Simulation summary

* SrPdSn [Pnma]: r2SCAN average net Bader charge per Sr atom 1.34 e, average net Bader charge per Pd atom -1.09 e, average net Bader charge per Sn atom -0.26 e
* rhombohedral Br6 La1 Li2 Tl1 [R3]: r²SCAN+rVV10 shifted to the HSE06 gap refractive index perpendicular to the c axis at 589 nm 1.96, refractive index at 589 nm for light polarized along c 1.92
* C16H12N2O [P1]: r²SCAN+rVV10 energy above hull (E_hull) 247 meV per atom, cohesive energy 5.28 eV atom⁻¹, ρ 1.29 g/cm3
* Hg2(HF2)F4 [C2/m]: r2SCAN reflectivity at 450 nm 10 %, reflectivity at 550 nm 23 %, reflectivity at 633 nm 33 %, reflectivity at 650 nm 33 %
* tetragonal B1 Ca1 Ir1 N1 [P4/nmm]: r2SCAN heat of formation -1.0 eV atom⁻¹
* 1T-titanium disulfide, Zr atom occupying a Ti lattice site, 1-in-9 replacement: optB88-vdW (remark: doubtful: it includes the strain energy of another functional's geometry) substitution energy -0.5 eV
* rhombohedral Am1 B2 Hf1 O6 [R-3c]: HSE06 calculated minimum direct band gap 2.44 eV
* cubic Ba4 Na1 O12 Sb3 [Im-3m]: r2SCAN EFG tensor eigenvalue V_zz for Na 0.00 ×10²¹ V/m², EFG tensor eigenvalue V_zz for Ba -0.80 ×10²¹ V/m², Ba-site field-gradient asymmetry parameter 0.00, Ba quadrupolar coupling magnitude 4.55 MHz, maximum barium nuclear quadrupole resonance (NQR) frequency 2.28 MHz, EFG tensor eigenvalue V_zz for Sb -33.0 ×10²¹ V/m²
* orthorhombic Ce2 Sn1 Zn5 [Cmcm]: r2SCAN average net Bader charge per Ce atom 1.41 e, average net Bader charge per Zn atom -0.35 e, average net Bader charge per Sn atom -1.10 e
* PtScF6 [P-1]: r2SCAN mean local plus induced spin moment per Pt atom 1 Bohr magnetons
* C4H5LiO2 [C2/c]: r²SCAN+rVV10 and r²SCAN position of the strongest infrared absorption band 1577 cm^-1, IR intensity of the most intense mode 658 km/mol, sum of IR intensities 2969 km/mol, maximum polar-mode LO frequency ω_LO 3158 cm^-1
* rhombohedral magnesium cyanamide [R-3m], neutral missing N atom, μ_N at the N-rich limit: r2SCAN unrelaxed formation energy E_f 4.85 eV, change in total magnetic moment 1 Bohr magnetons
* wurtzite GaN [P63mc], Cd on Ga's site next to interstitial Li: HSE06 net spin moment at charge +1 1 Bohr magnetons, net spin moment at charge 0 0 Bohr magnetons
* orthorhombic O4 Si1 Sm2 Te1 [Pbcm]: r2SCAN (remark: 4f levels left out) energy above hull (E_hull) 0.0 meV per atom, ρ 6.98 g/cm3, DFT+SOC formation energy -3.168 eV atom⁻¹ [lab value: O4 Si1 Sm2 Te1 (monoclinic): density = 6.5 g/cm³ (single crystal, 153 K, calculated from X-ray cell)]
* tetragonal Sn1 Te4 Y5 [I4/m]: r²SCAN+rVV10 maximum ρλ over the transport axes 21.3 ×10⁻¹⁶ Ω m²
* tetragonal Ge4 In1 Pd3 Sr2 [P-4m2]: r2SCAN real relative permittivity (n² − k²) at 633 nm -5.0, imaginary part of the dielectric function at 633 nm 13
* Li6H5F [C2/m]: r2SCAN d_NN(Li–F) 1.99 Å, d_NN(Li–H) 2.00 Å
* monoclinic C7H7LiO4 [P2_1/c], N atom occupying an O lattice site, reduced coordinates (0.24, 0.05, 0.25), position 4e: r²SCAN+rVV10 with HSE06 band edges (+1/0) CTL above the VBM 0.33 eV, (+1/0) CTL below the CBM 3.93 eV, (0/-1) CTL above the VBM 2.14 eV, (0/-1) CTL below the CBM 2.13 eV
* Zn2In3Ga4 [C2/m]: r2SCAN maximum ρλ over the transport axes 12.1 ×10⁻¹⁶ Ω m²
* rhombohedral Co3 La4 [R-3m]: r2SCAN (remark: metallic, and in good metals electrons carry most of the heat) bulk modulus divided by modulus of rigidity 2.19, longitudinal wave velocity 3.19 km s⁻¹, transverse elastic wave velocity v_t 1.70 km s⁻¹, average speed of sound 1.90 km s⁻¹, characteristic Debye temperature Θ 193 K, minimum lattice thermal conductivity 0.43 W m-1 K-1
* rhombohedral I2 La2 Te1 [R-3m]: r²SCAN+rVV10 average net Bader charge per La atom 1.53 e, average net Bader charge per Te atom -1.61 e, average net Bader charge per I atom -0.72 e
* a-AlO0.75N0.5: r²SCAN+rVV10 (remark: a learned potential made the glass) optical relative permittivity ε_opt 3.43, static dielectric constant (electronic + ionic) 8.93
* rhombohedral F6 Ni1 Rb2 Tl1 [R-3]: r²SCAN+U Rb 4p electron count per atom (filled states) 6.0, barycentre of the filled part of the Rb 4p band referenced to the valence band edge E_v -9.67 eV, Tl 6s electron count per atom (filled states) 1.2, barycentre of the filled part of the Tl 6s band referenced to the valence band edge E_v -3.83 eV, Tl 6p electron count per atom (filled states) 0.5, barycentre of the filled part of the Tl 6p band referenced to the valence band edge E_v -5.13 eV
* diamond cubic Si [Fd-3m], Bi on Si's site next to Sn on Si's site: HSE06 binding energy E_b for (Bi(Si)-Sn(Si))^{+1} formed from Bi(Si)^{+1} + Sn(Si)^{0} (energy cost of separating the pair) 0.00 eV
* tetragonal Au2 Ni1 O2 Se2 Sr2 [I4/mmm], in the Sr2Ag2NiO2Se2 lattice: PBEsol electronic DOS in a window of about ±0.2 eV centered on the Fermi energy 0.559 states/eV per atom, electron spin polarization in an energy window around E_F -49.84 %, largest local magnetic moment (spin contribution) 0.488 Bohr magnetons
* trirutile-type nickel antimonate: r²SCAN+U Sb quadrupolar coupling magnitude 59.0 MHz, maximum antimony nuclear quadrupole resonance (NQR) frequency 17.6 MHz
* tetragonal Cd1 K2 Se4 Si1 [I-4]: rev-vdW-DF2 calculated smallest direct gap 1.834 eV
* hexagonal Fe1 Rh3 [P6_3/mmc]: r2SCAN bulk modulus B 243 GPa
* orthorhombic lead(II) oxide [Amm2]: PBEsol volume 24 Å³/atom [lab value: PbO (P4/nmm): volume = 19.67 Å³/atom (182 K, diffraction)]
* tetragonal Ba1 La2 O5 Pt1 [P4/mbm], missing Pt atom: r²SCAN with HSE06 band edges (remark: further charges may be stable) emission linewidth at 300 K for electron capture by the -1 charge state 0.50 eV
* monoclinic Cs1 I4 In1 [P2_1/c]: r²SCAN+rVV10 shifted to the HSE06 gap optical absorption edge at 1 μm⁻¹ (direct transitions only) 3.24 eV, calculated absorption threshold measured from the band-gap energy 0.11 eV, optical absorption edge at 10 μm⁻¹ (direct transitions only) 3.75 eV, α_dir(589 nm) 0.00 per μm, η_max of an ideal 0.5 μm thick solar cell (direct transitions only) 2.5 %
* sulvanite Cu3NbTe4 [P-43m], N on Te's site, in the growth that favours it most: r²SCAN+rVV10 with HSE06 band edges ΔE_f(q = 0) with the Fermi energy at the VBM 2.95 eV, ΔE_f(q = -1) with the Fermi energy at the VBM 3.04 eV